{"formula": "cubic Sc3InN(110)/monoclinic copper germanium selenide (010)", "xc": "r2SCAN+rVV10", "remark": "this method failed a lab check: work of separation", "W_sep [J m-2]": 2.44}
{"formula": "CaHgF4", "sg": "P4/mmm", "xc": "DD-RSH-CAM with spin-orbit coupling", "calculated bandgap difference (lowest direct − fundamental, DD-RSH-CAM) [eV]": 0.00}
{"formula": "Ba2GaGeAs", "sg": "P2_1/m, no. 11", "xc": "r2SCAN+rVV10", "reflectivity (450 nm) [%]": 37, "reflectivity (550 nm) [%]": 38, "reflectivity (633 nm) [%]": 38, "reflectivity (650 nm) [%]": 37}
{"formula": "orthorhombic GdTiO3", "xc": "DFT-r2SCAN", "total magnetic moment per atom [μB/atom]": 1.2, "expt.": "saturation moment per atom = 1.2 μB (single crystal, magnetometry)"}
{"formula": "InCl3 (indium(III) chloride)", "case": "2D slab, constrained to the InBr3 lattice", "xc": "HSEsol", "remark": "doubtful", "harmonic mean of the directional hole effective masses [m₀]": 5.778}
{"formula": "delta-Pd2Al3", "sg": "P-3m1, no. 164", "case": "P = 3 GPa", "xc": "r2SCAN+SOC", "calculated energy gap [eV]": 0.0}
{"formula": "tetragonal bismuth oxyselenide (112)/orthorhombic potassium cuprate(III) (010)", "xc": "r2SCAN+rVV10", "W_sep [J m-2]": 0.573, "shortest interatomic distance across the interface [angstrom]": 2.46, "interface dipole barrier [eV]": 2.35}
{"formula": "intermetallic Sc3Rh2In3", "sg": "P-62m, no. 189", "xc": "DFT-r2SCAN", "electric field gradient (EFG) V_zz at scandium nuclei [×10²¹ V/m²]": 3.78, "EFG asymmetry (Sc)": 0.22, "absolute value of eQV_zz/h at the scandium nucleus [MHz]": 20.1, "highest nuclear quadrupole resonance frequency of scandium [MHz]": 4.29, "electric field gradient (EFG) V_zz at rhodium nuclei [×10²¹ V/m²]": 8.08, "EFG asymmetry (Rh)": 0.00}
{"formula": "C20H12Cl4N2O2", "sg": "P-1", "xc": "r2SCAN+rVV10", "stiffness coefficient c11 [GPa]": 16.7, "stiffness coefficient c12 [GPa]": 5.8, "stiffness coefficient c13 [GPa]": 14.9, "stiffness coefficient c22 [GPa]": 26.0, "stiffness coefficient c23 [GPa]": 6.7, "stiffness coefficient c33 [GPa]": 46.9}
{"formula": "SnSiO4", "sg": "Cc", "xc": "DFT-r2SCAN", "calculated minimum vertical band gap [eV]": 3.875}
{"formula": "gallium tin oxide (Ga4SnO7)", "sg": "Pmn2_1, no. 31", "case": "at 600 kelvin", "xc": "DFT-r2SCAN", "phonon frequency below which 50% of the heat is carried for a grain size of 100 nm [cm^-1]": 46, "phonon frequency below which 90% of the heat is carried for a grain size of 100 nm [cm^-1]": 240}
{"formula": "Zr3Ni2Ga6", "sg": "Pmmn", "xc": "DFT-r2SCAN", "cell volume per atom [Å3/atom]": 16}
{"formula": "CaMn(PO4)2", "sg": "C2/m, no. 12", "xc": "r2SCAN+U and HSE06", "electronic dielectric constant": 3.61, "real part of the refractive index": 1.90, "birefringence Δn": 0.130, "below-gap reflectance": 0.096, "electronic dipole polarizability [Å³ per formula unit]": 15.4, "highest polar LO phonon frequency [cm^-1]": 1205}
{"formula": "Ag5Pd", "sg": "R32", "case": "on the lattice of Ag5In", "xc": "DFT (LDA)", "average DOS within approximately ±0.2 eV of the Fermi level [states/eV per atom]": 0.293}
{"formula": "cesium nickel sulfide (Cs2Ni3S4)", "sg": "Fmmm, no. 69", "xc": "DFT-r2SCAN", "hole mass along the a-axis [m₀]": 2.0, "effective hole mass parallel to b [m₀]": 2.1}
{"formula": "potassium vanadium sulfide (KVS3)", "sg": "P2_1/m, no. 11", "xc": "r2SCAN+rVV10", "electric field gradient (EFG) V_zz at potassium nuclei [×10²¹ V/m²]": 0.92, "EFG asymmetry (K)": 0.76, "absolute value of eQV_zz/h at the potassium nucleus [MHz]": 1.34, "highest nuclear quadrupole resonance frequency of potassium [MHz]": 0.731, "electric field gradient (EFG) V_zz at vanadium nuclei [×10²¹ V/m²]": -1.37, "EFG asymmetry (V)": 0.98}
{"formula": "thallium indium chromium bromide (Tl3In3CrBr8)", "sg": "C2/m, no. 12", "xc": "r2SCAN+U+rVV10", "m_e* along b [m₀]": 24, "electron effective mass m_e* along the c direction [m₀]": 24}
{"formula": "a-SiO2", "case": "Ti in an interstitial position (Ti_i), site-averaged, E_F at the VBM, referenced to ω-Ti", "xc": "DFT-r2SCAN", "remark": "the same calculation in HSE06 failed its lab check; a learned potential made the glass", "defect formation energy (q = +2) [eV]": -4.23, "defect formation energy (q = +1) [eV]": -1.10, "defect formation energy (q = 0) [eV]": 2.95}
{"formula": "HgPbZn8Se6Te4", "sg": "C2, no. 5", "xc": "DFT-PBEsol", "cell volume per atom [Å3/atom]": 26}
{"formula": "LaYO3 (lanthanum yttrium oxide)", "sg": "R-3, no. 148", "xc": "WC", "ΔH_f [eV atom⁻¹]": -3.6}
{"formula": "tantalum niobium cobalt phosphide (TaNb3Co4P4)", "sg": "Pm, no. 6", "case": "sheared by +4.5% between the [100] and [001] axes", "xc": "DFT-r2SCAN", "remark": "doubtful: the average over energy may be far from the value at the Fermi level itself, and can even change the other way", "average DOS within approximately ±0.4 eV of the Fermi level [states/eV per atom]": 0.669}
{"formula": "calcium bismuth telluride (Ca8Bi5Te)", "sg": "I-4, no. 82", "xc": "r2SCAN+rVV10", "mean Ca Bader volume [Å^3]": 15.7, "mean Bi Bader volume [Å^3]": 52.6, "mean Te Bader volume [Å^3]": 49.1}
{"formula": "MgTa2Ir3Sb3", "sg": "Cc", "case": "C on Sb's site, site 4a at 0.25 0.25 0.26", "xc": "DFT-HSE06", "(0/-1) charge transition level above the VBM [eV]": 0.64, "(0/-1) charge transition level below the CBM [eV]": 0.89}
{"formula": "amorphous Ca0.5Si0.5O1.29N0.14 on 4H-SiC", "xc": "r2SCAN with hybrid band edges", "remark": "a learned potential made the glass", "band offset VBM(4H-SiC) − VBM(Ca0.5Si0.5O1.29N0.14) [eV]": 2.078}
{"formula": "RbSnAs", "sg": "P63mc", "xc": "r2SCAN+rVV10 shifted to the HSE06 gap", "calculated onset energy in excess of the band gap E_g [eV]": 0.19, "photon energy hν at the 10 per micron onset of direct absorption [eV]": 2.13, "linear absorption coefficient (direct transitions, 589 nm) [per μm]": 9.8, "ideal solar cell efficiency for a 0.5 μm thick absorber with direct absorption only [%]": 20.4}
{"formula": "YAgSn", "sg": "P63mc", "xc": "r2SCAN + SOC", "remark": "The undoped crystal's own electrons and holes change the coefficient by 10 μV/K or more up to 10²⁰ per cm³ at 300 K, up to 10²⁰ at 600 K and up to 10²¹ at 900 K, and the second set's often at heavier doping and lower temperature too. Those values, of which some even have their sign reversed, hang on the overlap, and on giving electrons and holes the same relaxation time. r2SCAN can close a real gap. HSE06 gives these bands no gap", "intrinsic Seebeck coefficient at room temperature [μV/K]": -15, "intrinsic Seebeck coefficient at 600 K [μV/K]": -26, "intrinsic Seebeck coefficient at 900 K [μV/K]": -29}
{"formula": "intermetallic NbRh6Zn5", "sg": "Cmmm, no. 65", "xc": "DFT-r2SCAN", "reflectivity (450 nm) [%]": 56, "reflectivity (550 nm) [%]": 53, "reflectivity (633 nm) [%]": 53, "reflectivity (650 nm) [%]": 53}
{"formula": "InSb3S6", "sg": "P2_1/m, no. 11", "xc": "HSE06 + SOC", "intrinsic conductivity normalised by the relaxation time τ at 900 K [×10¹⁸ per Ω m s]": 0.00029}
{"formula": "Tl2MnSiSe4", "sg": "I-42m, no. 121", "xc": "DFT-r2SCAN", "total magnetic moment per atom [μB/atom]": 0.0}
{"formula": "Na2Hf(BO3)2", "sg": "R-3, no. 148", "xc": "DFT-HSE06", "calculated energy gap [eV]": 6.6}
{"formula": "tin cadmium selenide (SnCdSe2)", "sg": "P6_3mc, no. 186", "xc": "rev-vdW-DF2", "cell volume per atom [Å3/atom]": 32}
{"formula": "zinc cobalt fluoride (ZnCoF4)", "sg": "C2/c, no. 15", "xc": "r2SCAN+U shifted to the HSE06 gap", "n_∞": 1.57, "electronic dielectric constant": 2.47, "n at 589 nm": 1.59, "static electronic birefringence": 0.013, "Δn(589 nm)": 0.013, "Abbe value": 65}